Simulation summary

Q: What does HSE06 hybrid DFT give for NiTeSe4 [C2/m]?
A: The calculated energy band gap is 0.00 eV.

Task: estimate the HSE06 hybrid DFT result for La3Cu3Sb4 [R-3m].
Answer: calculated energy band gap 0.00 eV

Task: estimate the HSE06 hybrid DFT result for WMoPt2 [Cmmm].
Answer: calculated energy band gap 0.00 eV

Q: What does HSE06 hybrid DFT give for Li2MgPt2Si2 [R-3m]?
A: The calculated energy band gap is 0.00 eV.

Q: What does DD-r2SCANH give for Cs2LiAlCl6 [Fm-3m] (+2.25% (111) biaxial strain)?
A: The calculated energy band gap is 7.27 eV.

Q: What does HSE06 hybrid DFT give for LiGaO2 [P6_3/mmc]?
A: The calculated energy band gap is 4.36 eV.
Measurements on LiGaO2 (Pna21) find an optical gap of 5.6 eV (at an unstated temperature, on a sample made by ion exchange).

Q: What does HSE06 hybrid DFT give for α-Ag3VO4?
A: The calculated energy band gap is 2.05 eV.

Q: What does HSE06 hybrid DFT give for HfTiTe4 [P2/m]?
A: The calculated energy band gap is 0.00 eV.